Calculated properties

Q: What does r2SCAN give for V₂O₅ [#43]?
A: The static permittivity is 6.2.
When V2O5 (Pmmn) is measured, the static permittivity is 13.84.

Task: estimate the r2SCAN result for K2ScSi4O10F [I4/m] (at 300 K).
Answer: frequency below which heat is carried (90%) 429 cm-1

Q: What does MS2 give for a (110)-oriented Cd₂OS surface [#122] (slab thickness = 3.9 Å)?
A: The theoretical band gap is 1.85 eV.

Q: What does PET-OMAD-S (machine-learned potential) give for InPS2Se2 [P1]?
A: The energy of formation is -0.31 eV per atom.

Q: What does r2SCAN+rVV10 give for Cs₃CeAc₂Te₆ [#12]?
A: The mean electron mass is 32.00 electron masses.

Task: estimate the HSE03 result for Y₃ScGeBiSe₂ [#6] (lattice parameters set to Y₃ScGeBiTe₂ values).
Answer: theoretical band gap 0.00 eV

Task: estimate the r2SCAN result for CaScAlSiO₆ [#5] (remark: without LO-TO splitting).
Answer: top optical phonon 972 cm⁻¹

Q: What does r2SCAN+rVV10 give for La6P2TeS3 [C2/m]?
A: The elastic constant (C44) is 78.4 GPa, the elastic constant (C55) is 34.8 GPa, the elastic constant (C66) is 30.1 GPa, the elastic constant (C15) is 23.0 GPa, the elastic constant (C25) is -11.3 GPa and the elastic constant (C35) is -9.1 GPa.

Q: What does r2SCAN give for Ir-193 Mossbauer data on Zr₄IrCu [#65]?
A: The isomer shift against Ir metal (Ir) is 2.17 mm/s.

Q: What does r2SCAN give for Sc6CrBi2 [P-62m]?
A: The states at Fermi level with spin-orbit coupling is 0.22 per eV per atom.

Q: What does HSE06 give for rock-salt HoP?
A: The undoped Seebeck coefficient (300 K) is -5 μV/K, the undoped Seebeck coefficient (600 K) is -10 μV/K and the undoped Seebeck coefficient (900 K) is -13 μV/K.

Q: What does r2SCAN+U and HSE06 give for MgMnSiO₅ [#2]?
A: The strongest infrared line is 625 cm-1, the strongest infrared line's intensity is 1146 km/mol, the total infrared intensity is 9034 km/mol and the highest polar longitudinal frequency is 1032 cm-1.

Q: What does r2SCAN give for Li₃VO₄ [#62]?
A: The mean Bader charge (Li) is 0.90 e, the mean Bader charge (V) is 2.26 e and the mean Bader charge (O) is -1.24 e.

Q: What does r2SCAN give for wurtzite GaP [#186]?
A: The volume is 20.3 Å³ per atom.
Experimentally, GaP (F-43m) has a volume of 20.24 Å³/atom (diffraction).

Q: What does r2SCAN give for CrMnRu [#74]?
A: The resistivity times mean free path along worst axis is 14.5 ×10⁻¹⁶ Ω m² and the spin polarisation of current is 13 %.

Q: What does rev-vdW-DF2 give for YNbO4 [P2/c] (at 5 GPa)?
A: The volume is 12.0 Å³ per atom.
Experimentally, YNbO4 (C2/c) at ambient pressure has a volume of 12.36 Å³/atom (diffraction).

Task: estimate the r2SCAN result for Ca₆PdIn₅ [#71].
Answer: mean Bader basin volume (Ca) 15.2 Å³, mean Bader basin volume (Pd) 36.2 Å³ and mean Bader basin volume (In) 39.5 Å³

Q: What does r2SCAN give for La₂Pt₄Zn₅ [#69]?
A: The interband ε2 (3 eV) is 12 and the interband ε2 (5 eV) is 8.7.

Task: estimate the SevenNet-0 (machine-learned potential) result for HgPb2Sn2Te5 [R3m].
Answer: volume 33.1 Å³ per atom

Q: What does HSE06+D3 give for WSeS [#44]?
A: The volume is 19.1 Å³ per atom.

Q: What does r2SCAN+rVV10 give for Cs₃Ba₂PaTe₆ [#12]?
A: The electrons per atom (filled shells, Cs 5p) is 6.0, the band centre from the valence band top (filled shells, Cs 5p) is -8.19 eV, the electrons per atom (filled shells, Ba 5p) is 6.0, the band centre from the valence band top (filled shells, Ba 5p) is -12.52 eV, the electrons per atom (filled shells, Pa 6d) is 2.8 and the electrons per atom (filled shells, Pa 5f) is 1.7.

Task: estimate the r2SCAN+rVV10 result for FrRb₃At₄ [#65].
Answer: nearest neighbours (Rb–At) 3.70 Å and nearest neighbours (Fr–At) 3.91 Å

Q: What does r2SCAN give for Nd₄N₂Se₃ [#15]?
A: The mean Bader basin volume (Nd) is 19.9 Å³, the mean Bader basin volume (N) is 17.2 Å³ and the mean Bader basin volume (Se) is 34.5 Å³.

Task: estimate the r2SCAN result for orthorhombic LiTiO(PO₄).
Answer: mean phonon frequency (Li) 316 cm-1, mean phonon frequency (Ti) 341 cm-1, mean phonon frequency (P) 646 cm-1 and mean phonon frequency (O) 500 cm-1

Task: estimate the r2SCAN result for MnFe2In3 [P4/mmm] (remark: not the ground state; doubtful: it relaxed to a cell whose proportions differ from the given one's by over 8%).
Answer: elastic constant C13 48.34 GPa, elastic constant C33 126.3 GPa, elastic constant C44 46.05 GPa, largest spin moment on one atom 3.789 μB, orbital moment of the most magnetic element 0.009 μB and Poisson's ratio (Hill average) 0.277

Q: What does r2SCAN give for MnNi₃Zn₂ [#123]?
A: The permittivity at 633 nm (ε1) is -5.8 and the permittivity at 633 nm (ε2) is 15.

Q: What does PET-OMAD-S (machine-learned potential) give for ZnCd₃S₂Te₂ [#42]?
A: The bulk modulus is 51 GPa.

Q: What does HSE06, on the structure from r2SCAN give for GdAu₃O₆ [#2]?
A: The electronic permittivity in HSE06 is 5.77.

Task: estimate the r2SCAN+rVV10 with HSE06 band edges result for cesium on the rubidium site in Cs₂RbGe₂Br₇ [#12] (reservoirs: phases into which the host would decompose) (remark: Its formation energy is below zero at every Fermi level, so either the crystal takes up this defect in bulk, or a competing phase that would limit it isn't listed).
Answer: formation energy with Fermi level at valence band top (charge 0) -0.17 eV

Task: estimate the HSEsol result for Ag₂ZnSnS₄ [#121].
Answer: static permittivity 8.7

Task: estimate the r2SCAN result for Zr₅Ge₂Te₂ [#64].
Answer: states at the Fermi level per eV per atom of its element (Zr 4d) 0.59, states at the Fermi level per eV per atom of its element (Ge 4s) 0.006, states at the Fermi level per eV per atom of its element (Ge 4p) 0.075, states at the Fermi level per eV per atom of its element (Te 5s) 0.008 and states at the Fermi level per eV per atom of its element (Te 5p) 0.087

Task: estimate the r2SCAN result for BaNi2Si [Pmmn].
Answer: width of hyperbolic range 0.13 eV and mean interband ε2 from 800 to 2500 nm 21